compound, symmetry, case, theory, remark, result, measured
HgNiF6, R-3, -, r2SCAN, -, magnetic moment 0.00 μ_B/atom, -
MgZn2O3, I-4m2, "+4.5% uniaxial strain along [001], other dimensions held", RPBE+D3, -, directional harmonic mean hole mass ⟨1/m_h*⟩⁻¹ 0.677 m_e, -
Be2CuZnAl2, Pm, -, PET-OMat-S (machine-learned potential), -, minimum optical phonon frequency ω_min at the Γ point (imaginary modes negative) -143.6 cm⁻¹, -
TaTiMo2, P2/m, -, r2SCAN, -, "near-Fermi-level density of states (DOS, window half-width ≈ 0.2 eV) 1.075 states/eV per atom; average Fermi velocity 4.141 10⁵ m/s; orientationally averaged unscreened plasma frequency 6.727 eV; mean ρ_0 × λ over crystal directions 5.983 10⁻¹⁶ Ω m²", -
PbHgO2, R-3m, on the lattice of BaHgO2, PBE, -, minimum optical phonon frequency ω_min at the Γ point (imaginary modes negative) -44.64 cm⁻¹, -
(H3O)GeCl3, R3, -, r²SCAN+D4, -, atomic volume 20.1 A^3/atom, -
Hg2GeSe2S2, P21, -, HSE06, -, "calculated smallest direct band-gap energy E_g,dir 1.59 eV", -
(100) C15 LuRh2 surface, Fd-3m, -, r2SCAN, -, work function Φ 3.80 eV, -
Zr3As2S, R-3m, -, r2SCAN, -, magnetic moment 0.00 μ_B/atom, -
GeRuO4, I41md, -, HSE06, -, largest local moment 1.10 μB; net magnetization 0.00 T; min(E_non-FM) − E_FM -123 meV per magnetic atom, -
AgSO4 (silver(II) sulfate), I-4, -, r²SCAN+rVV10, -, E_f -1.03 eV atom⁻¹, -
Tb2CdTl3, Cmmm, -, r2SCAN, -, E_f -0.38 eV atom⁻¹, -
AgBiTe2 (silver bismuth telluride), R-3m, -, HSEsol, -, "calculated smallest direct band-gap energy E_g,dir 1.35 eV; mass density 8.39 g/cc; signed distance to the hull of all other phases (positive above) 18 meV/atom", "AgBiTe2 (phase not stated): density 8.14 g/cm³ (X-ray density); AgBiTe2 (rocksalt (B1), Fm-3m): band gap 0.3 eV"
RhPtAgAl3, P4mm, -, PET-OMat-S (machine-learned potential), without LO-TO splitting, maximum zone-center phonon frequency (no LO-TO splitting) 332 cm⁻¹, -
AgHgAsSe3, Cc, -, TASK, -, calculated energy difference ΔE_g between the smallest direct and fundamental band gaps in TASK 0.11 eV, -
wurtzite BP, P63mc, at 4 GPa, PBEsol, without LO-TO splitting, maximum zone-center phonon frequency (no LO-TO splitting) 826 cm⁻¹, "BP (zinc blende, F-43m) at ambient pressure: highest zone-centre phonon 794 cm⁻¹ (300 K, Raman scattering)"